DFT results

La substituting for Ca (LaCa) in ordered Ba0.5Ca0.5O (space group #62) (in the growth that favours it most) was studied in r²SCAN with HSE06 band edges (remark: further charges may be stable), where its formation energy with Fermi level at valence band top (charge +1) equals -3.24 eV. Ba5Ge3F (space group #140) was studied in r2SCAN, where its interband ε2 (0.5 eV) equals 3.6, its interband ε2 (0.75 eV) equals 2.3, its interband ε2 (1 eV) equals 1.7, its interband ε2 (1.25 eV) equals 6.3, its interband ε2 (1.5 eV) equals 14 and its interband ε2 (2 eV) equals 15. Ag3RuCl8 (space group #21) was studied in HSE06, where its calculated band gap equals 0.00 eV. Within r2SCAN, CoIr (space group P4/mmm) is found to have a unscreened plasma energy of free electrons of 6.19 eV, a least unscreened plasma energy over polarisations of 4.84 eV, a plasmonic quality −ε1/ε2 at 633 nm of 0.66, a sunlight absorbed by an opaque piece of 23 %, a daylight through a 10 nm film of 10 % and a width of hyperbolic range of 0.00 eV. Within r²SCAN+rVV10 shifted to the HSE06 gap, vacancy-ordered double perovskite Rb2PdBr6 is found to have a direct absorption at 589 nm of 9.1 per μm and an efficiency of an ideal solar cell 0.5 μm thick by direct absorption of 15.1 %. Within r2SCAN, Ag2Mg2TeO6 (space group C2/m) is found to have an electron Frohlich coupling of 1.42, an electron polaron binding of 90 meV, an electron polaron mass of 0.68 m_e, a hole Frohlich coupling of 2.79, a hole polaron binding of 182 meV and a hole polaron mass of 4.0 m_e. TmTe3 (space group Cmcm) was studied in r²SCAN+rVV10, where its states at Fermi level with spin-orbit coupling equals 0.23 per eV per atom. Within HSE06, Te substituting for Hf (TeHf) in CdI2-type HfSe2 (25% Te) is found to have a calculated widest gap near the Fermi level of 1.582 eV and a calculated gap between filled and empty levels of 1.582 eV. When undoped HfSe2 (P-3m1) is measured, the band gap is 1.1 eV.